First-principles data

formula & space group & theory & estimated Stokes shift for trivalent cerium [eV] & est. emission FWHM per band (Ce³⁺ doublet, 300 K) [meV] \\
\hline
Y2BeB2O7 & P-421m & an estimate of Ce³⁺'s light (PBEsol ΔSCF and a learned potential's force constants) & 0.11 & 144 \\
sodium actinium selenide (NaAcSe2) & R-3m & an estimate of Ce³⁺'s light (PBEsol ΔSCF and a learned potential's force constants) & 0.19 & 167 \\
tetragonal LaOF & P4/nmm & an estimate of Ce³⁺'s light (PBEsol ΔSCF and a learned potential's force constants) & 0.17 & 174 \\
BaSrOCl2 & C2/m & an estimate of Ce³⁺'s light (r2SCAN+U ΔSCF and a learned potential's force constants) & 0.37 & 250 \\